Computed values

Q: What does r2SCAN+rVV10 give for K3TbY2S6 in C2/m?
A: The energy of formation is -2.20 eV/atom.

Q: What does DFT (r2SCAN) give for MoTaKO6 in P3?
A: The energy of formation is -2.51 eV/atom.

Q: What does N12 give for Fe5V in Cmmm (remark: doubtful)?
A: The energy of formation is -0.07 eV/atom.

Q: What does DFT (LDA) give for In2Bi in P63/mmc?
A: The energy of formation is 0.01 eV/atom.

Q: What does DFT (r2SCAN) give for Si2Ge3C in Cm?
A: The energy of formation is 0.21 eV/atom.

Task: estimate the DFT (r2SCAN) result for Ta2Hf2Y3LaN10 in Amm2.
Answer: energy of formation -1.72 eV/atom

Q: What does MS2 give for CsGeO6Cl in P312 (remark: doubtful: it includes the strain energy of another functional's geometry)?
A: The energy of formation is -0.48 eV/atom.

Q: What does DFT (r2SCAN) give for CuFe3Zr8 in C222?
A: The energy of formation is -0.01 eV/atom.

Q: What does DFT (r2SCAN) give for InRh2Ta2 in I4/mmm?
A: The energy of formation is -0.48 eV/atom.

Q: What does hybrid DFT (HSE06) give for Ga2Ta2ScHf in Imma?
A: The energy of formation is -0.42 eV/atom.

Task: estimate the DFT-PBEsol result for CdAgNaGeO4 in I-4.
Answer: energy of formation -1.25 eV/atom

Q: What does hybrid DFT (HSE06) give for Cu3Pt2Rh2 in C2/m?
A: The energy of formation is -0.05 eV/atom.

Q: What does DFT (r2SCAN) give for Mg3IrAl3Ge2 in P-62m?
A: The energy of formation is -0.43 eV/atom.

Q: What does DFT-PBEsol give for NaHSe in R3m?
A: The energy of formation is -0.58 eV/atom.
Experimentally, NaHSe (phase not stated) has a formation enthalpy of -0.402 eV/atom (298 K).

Task: estimate the DFT (r2SCAN) result for Sc10Ge3Te3 in P-62m.
Answer: energy of formation -0.92 eV/atom

Q: What does DFT (r2SCAN) give for Ga2PtSr3 in Pnma?
A: The energy of formation is -0.62 eV/atom.

Task: estimate the r2SCAN+rVV10 result for NbGdSiN4 in Pna21.
Answer: energy of formation -1.40 eV/atom

Task: estimate the DFT (r2SCAN) result for MoTe in P63/m.
Answer: energy of formation -0.28 eV/atom

Q: What does DFT (r2SCAN) give for AgKSe in Cmcm?
A: The energy of formation is -0.79 eV/atom.

Q: What does r2SCAN+U give for Ni2F5 in C2/c?
A: The energy of formation is -1.98 eV/atom.

Task: estimate the r2SCAN+U result for ZnNi2F6 in P42/mnm.
Answer: energy of formation -2.41 eV/atom

Task: estimate the DFT (r2SCAN) result for PbGeSe2 in R-3m.
Answer: energy of formation -0.38 eV/atom

Task: estimate the r2SCAN+rVV10 result for Hf5Te4 in I4/m.
Answer: energy of formation -0.75 eV/atom

Task: estimate the hybrid DFT (HSE06) result for ZrBaAs2O8 in P-3.
Answer: energy of formation -2.32 eV/atom

Q: What does DFT (r2SCAN) give for PtCu2S4 in Imma?
A: The energy of formation is -0.32 eV/atom.

Task: estimate the r2SCAN+rVV10 result for Na4Ca2SnAs4 in Cc.
Answer: energy of formation -0.81 eV/atom

Task: estimate the r2SCAN+U result for Ti2Si2O7 in Fdd2.
Answer: energy of formation -3.11 eV/atom

Task: estimate the r2SCAN+U result for FePO4·H2O in C2/c.
Answer: energy of formation -1.85 eV/atom

Q: What does DFT (r2SCAN) give for CrB-type GaNd?
A: The energy of formation is -0.70 eV/atom.

Task: estimate the DFT-PBE result for Ti2Ag in I4/mmm.
Answer: energy of formation -0.07 eV/atom
Experiment gives it a formation enthalpy of -6.901 kJ/mol, or -0.02384 eV/atom (powder, direct synthesis calorimetry).

Task: estimate the DFT (r2SCAN) result for Ru2CoLa6 in P21/c.
Answer: energy of formation -0.16 eV/atom

Task: estimate the r2SCAN+U+rVV10 result for MoVO5 in P4/n.
Answer: energy of formation -2.13 eV/atom